When VO(S2O7)(SO4) [P-1] is calculated with r2SCAN+rVV10, the heat capacity at constant volume (50 K) is 51 J/(mol K), the heat capacity at constant volume (100 K) is 114 J/(mol K), the heat capacity at constant volume (200 K) is 202 J/(mol K), the heat capacity at constant volume (298 K) is 258 J/(mol K), the heat capacity at constant volume (600 K) is 341 J/(mol K) and the heat capacity at constant volume (1000 K) is 374 J/(mol K).
We ran r²SCAN on rhombohedral YOF [R-3m] and found that its heat capacity at constant volume (50 K) is 7.2 J/(mol K), its heat capacity at constant volume (100 K) is 25.8 J/(mol K), its heat capacity at constant volume (200 K) is 50.7 J/(mol K), its heat capacity at constant volume (298 K) is 61.8 J/(mol K), its heat capacity at constant volume (600 K) is 71.1 J/(mol K) and its heat capacity at constant volume (1000 K) is 73.5 J/(mol K).
When AgCuAl2S4 [I-42m] is calculated with r²SCAN, the heat capacity at constant volume (50 K) is 48.0 J/(mol K), the heat capacity at constant volume (100 K) is 94.4 J/(mol K), the heat capacity at constant volume (200 K) is 152.0 J/(mol K), the heat capacity at constant volume (298 K) is 174.4 J/(mol K), the heat capacity at constant volume (600 K) is 192.8 J/(mol K) and the heat capacity at constant volume (1000 K) is 196.8 J/(mol K).
We ran r²SCAN on V3Co20B6 [Fm-3m] and found that its heat capacity at constant volume (50 K) is 70 J/(mol K), its heat capacity at constant volume (100 K) is 276 J/(mol K), its heat capacity at constant volume (200 K) is 510 J/(mol K), its heat capacity at constant volume (298 K) is 606 J/(mol K), its heat capacity at constant volume (600 K) is 690 J/(mol K) and its heat capacity at constant volume (1000 K) is 710 J/(mol K).
When BiRuO4 [Pc] is calculated with r²SCAN, the heat capacity at constant volume (50 K) is 24.0 J/(mol K), the heat capacity at constant volume (100 K) is 53.4 J/(mol K), the heat capacity at constant volume (200 K) is 97.2 J/(mol K), the heat capacity at constant volume (298 K) is 119.4 J/(mol K), the heat capacity at constant volume (600 K) is 140.4 J/(mol K) and the heat capacity at constant volume (1000 K) is 146.4 J/(mol K).
We ran r2SCAN+rVV10 on alpha-tin selenide (SnSe) and found that its heat capacity at constant volume (50 K) is 25.4 J/(mol K), its heat capacity at constant volume (100 K) is 40.2 J/(mol K), its heat capacity at constant volume (200 K) is 47.0 J/(mol K), its heat capacity at constant volume (298 K) is 48.6 J/(mol K), its heat capacity at constant volume (600 K) is 49.6 J/(mol K) and its heat capacity at constant volume (1000 K) is 49.8 J/(mol K). Experimentally, it has a heat capacity of 51.76 J/(mol K) (298.15 K, differential scanning calorimetry).
When Ag2MnSiSe4 [Pmn21] is calculated with r2SCAN+rVV10, the heat capacity at constant volume (50 K) is 80.8 J/(mol K), the heat capacity at constant volume (100 K) is 134.4 J/(mol K), the heat capacity at constant volume (200 K) is 174.4 J/(mol K), the heat capacity at constant volume (298 K) is 186.4 J/(mol K), the heat capacity at constant volume (600 K) is 196.0 J/(mol K) and the heat capacity at constant volume (1000 K) is 198.4 J/(mol K).
When α-MgPd3 [I4/mmm] is calculated with r²SCAN, the heat capacity at constant volume (50 K) is 30.8 J/(mol K), the heat capacity at constant volume (100 K) is 66.0 J/(mol K), the heat capacity at constant volume (200 K) is 88.8 J/(mol K), the heat capacity at constant volume (298 K) is 94.4 J/(mol K), the heat capacity at constant volume (600 K) is 98.4 J/(mol K) and the heat capacity at constant volume (1000 K) is 99.2 J/(mol K).
When YCu2 [Imma] is calculated with r²SCAN, the heat capacity at constant volume (50 K) is 28.5 J/(mol K), the heat capacity at constant volume (100 K) is 55.2 J/(mol K), the heat capacity at constant volume (200 K) is 69.0 J/(mol K), the heat capacity at constant volume (298 K) is 72.0 J/(mol K), the heat capacity at constant volume (600 K) is 74.1 J/(mol K) and the heat capacity at constant volume (1000 K) is 74.7 J/(mol K).
We ran r²SCAN on Ca2TeO5 [C2/c] and found that its heat capacity at constant volume (50 K) is 18.4 J/(mol K), its heat capacity at constant volume (100 K) is 59.2 J/(mol K), its heat capacity at constant volume (200 K) is 120.0 J/(mol K), its heat capacity at constant volume (298 K) is 152.0 J/(mol K), its heat capacity at constant volume (600 K) is 184.8 J/(mol K) and its heat capacity at constant volume (1000 K) is 193.6 J/(mol K).
We ran r²SCAN on karrooite (magnesium dititanate) (MgTi2O5) and found that its heat capacity at constant volume (50 K) is 11.2 J/(mol K), its heat capacity at constant volume (100 K) is 46.4 J/(mol K), its heat capacity at constant volume (200 K) is 110.4 J/(mol K), its heat capacity at constant volume (298 K) is 145.6 J/(mol K), its heat capacity at constant volume (600 K) is 182.4 J/(mol K) and its heat capacity at constant volume (1000 K) is 192.8 J/(mol K). Experimentally, MgTi2O5 (Cmcm) has a heat capacity of 147 J/(mol K) (298.15 K).
When calcium oxide (CaO) [P6_3/mmc] is calculated with r²SCAN, the heat capacity at constant volume (50 K) is 3.0 J/(mol K), the heat capacity at constant volume (100 K) is 15.8 J/(mol K), the heat capacity at constant volume (200 K) is 34.6 J/(mol K), the heat capacity at constant volume (298 K) is 41.8 J/(mol K), the heat capacity at constant volume (600 K) is 47.6 J/(mol K) and the heat capacity at constant volume (1000 K) is 49.0 J/(mol K). Experiment gives CaO (lime, Fm-3m) a heat capacity of 42.8 J/(mol K) (298 K).
When LaMn3Ga4O12 [Im-3] is calculated with r2SCAN+U, the heat capacity at constant volume (50 K) is 42 J/(mol K), the heat capacity at constant volume (100 K) is 138 J/(mol K), the heat capacity at constant volume (200 K) is 292 J/(mol K), the heat capacity at constant volume (298 K) is 378 J/(mol K), the heat capacity at constant volume (600 K) is 462 J/(mol K) and the heat capacity at constant volume (1000 K) is 484 J/(mol K).
When Ta3Co5B2 [P4/mbm] is calculated with r²SCAN, the heat capacity at constant volume (50 K) is 40 J/(mol K), the heat capacity at constant volume (100 K) is 115 J/(mol K), the heat capacity at constant volume (200 K) is 187 J/(mol K), the heat capacity at constant volume (298 K) is 215 J/(mol K), the heat capacity at constant volume (600 K) is 240 J/(mol K) and the heat capacity at constant volume (1000 K) is 246 J/(mol K).
When CdO [P3m1] is calculated with r²SCAN, the heat capacity at constant volume (50 K) is 14.0 J/(mol K), the heat capacity at constant volume (100 K) is 23.2 J/(mol K), the heat capacity at constant volume (200 K) is 36.4 J/(mol K), the heat capacity at constant volume (298 K) is 42.6 J/(mol K), the heat capacity at constant volume (600 K) is 47.8 J/(mol K) and the heat capacity at constant volume (1000 K) is 49.2 J/(mol K). Experimentally, CdO (Fm-3m) has a heat capacity of 43.43 J/(mol K).
We ran r2SCAN+rVV10 on RbFe2Se3 [Cmcm] and found that its heat capacity at constant volume (50 K) is 61.8 J/(mol K), its heat capacity at constant volume (100 K) is 102.6 J/(mol K), its heat capacity at constant volume (200 K) is 132.6 J/(mol K), its heat capacity at constant volume (298 K) is 141.6 J/(mol K), its heat capacity at constant volume (600 K) is 147.6 J/(mol K) and its heat capacity at constant volume (1000 K) is 148.8 J/(mol K).